When SnI2 in Pnma is calculated with HSE06, the calculated band-gap energy is 2.6 eV. In the lab, SnI2 (C2/m) shows an optical gap of 2.57 eV (the direct exciton band, at 13 K, by polarised reflectivity, on a single crystal).

We ran RPBE on the (110) surface of CoErGe₂ in No. 63 and found that its adsorption energy of CH₃ calculated with the RPBE functional is 0.54 eV, its DFT (RPBE) adsorption energy for C* is 2.20 eV and its difference in adsorption energy (C minus CH₃) calculated with the RPBE functional is 1.67 eV.

When MnSnO4 in Cmmm is calculated with r2SCAN+U, the density is 6.15 g/cm³.

We ran r2SCAN+rVV10 on SbTeCl in P63mc and found that its exfoliation energy per unit area is 18.3 meV Å⁻².